DFT results

Compound	Space group	Case	Theory	Result	experiment
MAX-phase Mo2GaC	-	-	TPSS	computed bandgap 0.00 eV	band gap 0 eV (a metal, no gap)
SrSc2Se4	Cmcm	-	r²SCAN+rVV10 and r²SCAN	electron Fröhlich coupling constant 1.56; electron polaron binding energy Ep 43 meV; polaron effective mass m*p (electron) 0.77 m₀; αh 1.48; E_bind of the hole polaron 43 meV; h⁺ polaron eff. mass 0.76 m₀	-
Si(110)/HgCdTe2(100) [zincblende (110)] interface	-	-	r²SCAN+rVV10 with HSE06 band edges	valence band step from the substrate to the film 0.33 eV; conduction band step from the substrate to the film 1.01 eV	-
Al8 Nb1 Zr3	R3m	-	r2SCAN	L* 78; CIELAB a* 1; b* coordinate in CIELAB colour space 1; CIELAB chroma 2	-
gadolinium vanadate	I41/a	neutral vanadium vacancy	r²SCAN+U	vacancy-induced change in total magnetic moment 1 μB	-
VWSn	I4/mmm	-	r2SCAN	B0 152 GPa	-
Rh2 Y1 Zr1	P4/mmm	-	r2SCAN	Y 4d PDOS at EF (states/eV/Y atom) 0.59; Zr 4d PDOS at EF (states/eV/Zr atom) 0.69; Rh 4d PDOS at EF (states/eV/Rh atom) 0.54	-
Hf2 N1 Ni1	Cmcm	-	r2SCAN	ε2 at 0.5 eV excluding the intraband (Drude) term 40; ε2 at 0.75 eV excluding the intraband (Drude) term 38; ε2 at 1 eV excluding the intraband (Drude) term 30; ε2 at 1.25 eV excluding the intraband (Drude) term 24; ε2 at 1.5 eV excluding the intraband (Drude) term 20; ε2 at 2 eV excluding the intraband (Drude) term 14	-
Cu5Pb	C2/m	-	PBEsol	V/N 13.7 Å^3/atom	-
bixbyite alumina	Ia-3	-	r²SCAN shifted to the HSE06 gap	lowest photon energy with direct absorption coefficient α_dir ≥ 10 μm⁻¹ 8.10 eV; direct absorption coefficient at 589 nm 0.00 per μm; ideal solar conversion efficiency of a 0.5 micron thick PV cell without phonon-assisted absorption 0.0 %	-
Cr1 I6 Li1 Rb2	C2/m	-	HSE06	computed bandgap 2.03 eV	-
Ge1 Rh2 Sb1	P21/m	-	r2SCAN	Fermi-level density of states 0.17 per eV per atom	-